Computed values

r2SCAN meta-GGA gives a Mo$_{3}$Y$_{2}$Si$_{4}$(1 0 0) slab [P2$_{1}$/c] (top layer Si, then Y) a work function of 4.12 eV. HSE03 predicts that Sn$_{3}$In$_{5}$AuCo$_{3}$ [Cm] has a density of states within about 0.4 eV of the Fermi level of 0.466 states/eV per atom. HSEsol predicts that YTaAs [I4/mmm] has a lowest optical phonon at the zone centre (negative if imaginary) of 125.0 cm⁻¹. r2SCAN meta-GGA predicts that a neutral native Cl interstitial (Cl$_{i}$) in BiCdS$_{2}$Cl [C2/m] (supercell size: 30 atoms) has a calculated widest gap near the Fermi level of 1.454 eV and a calculated gap between filled and empty levels of 0.000 eV. r2SCAN meta-GGA gives a Cd$_{2}$HgAu(1 0 0) slab [I4/mmm] a work function of 4.29 eV. BEEF-vdW gives Al$_{8}$NbPt$_{6}$ [P$\bar{3}$1m] (distant pair) a density of states within about 0.4 eV of the Fermi level of 0.376 states/eV per atom. r2SCAN meta-GGA predicts that AgScLa$_{4}$ [P4/mmm] has an interband ε2 (3 eV) of 8.7 and an interband ε2 (5 eV) of 4.1. r2SCAN meta-GGA predicts that the (0001) surface of RbScO2 [R-3m] (ending in half a plane of Rb over O, from the bulk band edges) (remark: The ionisation energy lies outside the usual range, so it may be wrong) has a surface ionization energy of 1.24 eV. PET-OMat-S (machine-learned potential) predicts that RuBaAs [P4/nmm] (under biaxial strain of +2% in the (001) plane) has an energy relative to the unstrained cell of 8.818 meV/atom and a mean in-plane stress, positive in tension of 2.434 GPa. r²SCAN+rVV10 gives CaDyCuTe3 [P21/m] a hole mass (along b) of 0.22 m_e, a hole mass (at 21° from [101]) of 2.1 m_e and a hole mass (at 12° from [10−1]) of 6.6 m_e. r²SCAN with spin–orbit coupling gives holes in In$_{6}$S$_{7}$ [P2$_{1}$/m] (remark: The undoped crystal's own electrons and holes change the coefficient by 10 μV/K or more up to 10¹⁸ per cm³ at 600 K and up to 10¹⁹ at 900 K, and the second set's often at heavier doping and lower temperature too. Those values, of which some even have their sign reversed, hang on the gap, and on giving electrons and holes the same relaxation time. r2SCAN usually makes a gap too narrow. HSE06 gives these bands a gap of 0.81 eV) a Seebeck coefficient at 900 K (doping 1e+19 per cm³) of 246 μV/K, a Seebeck coefficient at 900 K (doping 1e+20 per cm³) of 170 μV/K and a Seebeck coefficient at 900 K (doping 1e+21 per cm³) of 58 μV/K. r2SCAN meta-GGA gives LaPtIn4Ga2 [P4/mmm] (-1.5% biaxial strain in the (001) plane) a density of states within about 0.2 eV of the Fermi level of 0.254 states/eV per atom, an energy relative to the unstrained cell of 3.634 meV/atom and a mean in-plane stress, positive in tension of -1.728 GPa. PBE0 predicts that ZrS$_{3}$ [P2$_{1}$/m] has a formation energy of -1.39 eV/atom. Measurements on it find a formation enthalpy of -619.8 kJ/mol (powder, assessed value from Chemical Thermodynamics of Zirconium). r²SCAN+rVV10 predicts that Sn$_{3}$MgCa$_{2}$Te$_{6}$ [C2/m] has a mean phonon frequency (Ca) of 160 cm-1, a mean phonon frequency (Mg) of 145 cm-1, a mean phonon frequency (Sn) of 74 cm-1 and a mean phonon frequency (Te) of 85 cm-1. PET-OMAD-S (machine-learned potential) predicts that AlNb$_{2}$Zr [P4/mmm] (remark: without LO-TO splitting) has a highest zone-center phonon frequency of 321 cm-1. r2SCAN meta-GGA predicts that FeLi$_{3}$N$_{2}$ [I$\bar{4}$2d] has a formation energy of -0.54 eV/atom.